Simulation summary

calcite-type ScBO3 | DFT (r2SCAN) | bulk modulus: 176 GPa; vs experiment: bulk modulus 166 GPa (synchrotron powder XRD in a diamond anvil cell at room temperature)
TiLaRbO4 in P4/nmm | DFT (r2SCAN) | bulk modulus: 88 GPa
Ga3Ti5O in P63/mcm | DFT (PBEsol) | bulk modulus: 149 GPa
FeMn5 in Cmmm | DFT (r2SCAN) | bulk modulus: 81 GPa
AuAg4Y5 in P4/mmm | DFT (r2SCAN) | bulk modulus: 76 GPa
Ta2HfW3 in Cmmm | MACE-MPA-0 (machine-learned potential) | bulk modulus: 259 GPa
Tl2S in P-3m1, on the lattice of Tl2Se | DFT-LDA (remark: doubtful: it relaxed to a cell whose proportions differ from the given one's by over 8%) | bulk modulus: 21 GPa
GaIn2Ca3 in P-3m1 | DFT (r2SCAN) | bulk modulus: 39 GPa